orthorhombic LaScO3 in Pnma by vdW-DF2 -> calculated electronic band gap 3.80 eV [lab value: band gap 6.0 eV (onset of optical conductivity)]
orthorhombic SiSe2 in Ibam, on the r2SCAN+rVV10 structure by QSGW with the vertex -> calculated electronic band gap 3.59 eV [lab value: SiSe2 (phase not stated): band gap 2.4 eV]